Computed values

| compound | space group | case | theory | remark | E_f [eV/atom] | experiment |
|---|---|---|---|---|---|---|
| C₂₀H₁₁ClN₂O₃ | P1̄ | - | r2SCAN+rVV10 | - | -0.1 | - |
| scheelite-type LiBiMo₂O₈ | I4̄ | - | DFT (r2SCAN) | - | -2.0 | - |
| cesium difluorophosphate | Pnma | - | DFT (r2SCAN) | - | -2.7 | - |
| Y-Zn-Al compound YZn₂Al₃ | P6/mmm | - | DFT (r2SCAN) | - | -0.3 | - |
| niobium manganese phosphide (Nb₃MnP₄) | P6̄m2 | - | r2SCAN+rVV10 | - | -1.0 | - |
| Cu₂In₂SeS₃ | C2 | - | r2SCAN+rVV10 | - | -0.6 | - |
| hexagonal holmium hydroxide | - | - | DFT (r2SCAN) | - | -2.1 | - |
| Mg-Ta-Pt-Au compound MgTaPtAu | P4mm | SL with (m, n) = (1, 1) | hybrid DFT (HSE06) | doubtful: it includes the strain energy of another functional's geometry | -0.5 | - |
| Hf-Sn compound Hf₂Sn | I4/mmm | - | RPA@r2SCAN | - | -0.4 | - |
| hafnium titanium aluminum boride (HfTi₂AlB) | P4/mmm | - | PET-MAD-S 1.6 (machine-learned potential) | - | -0.4 | - |
| cesium rubidium lanthanum chloride (CsRb₂LaCl₆) | R3 | - | r2SCAN+rVV10 | - | -2.5 | - |
| Zn7NiO8 | Cm | - | r2SCAN+U | - | -1.6 | - |
| lutetium silver phosphide (LuAgP₂) | P4/nmm | - | DFT (PBEsol) | - | -0.7 | - |
| gold mercury arsenide (Au₂HgAs₂) | Cmcm | - | r2SCAN+rVV10 | - | 0.0 | - |
| ScRh3 | Pm-3m | on the r2SCAN structure | RPA | - | -0.6 | formation enthalpy -206.8 kJ/mol (powder, direct synthesis calorimetry) |
| RbScGeCl₆ | P312 | - | r2SCAN+rVV10 | - | -1.9 | - |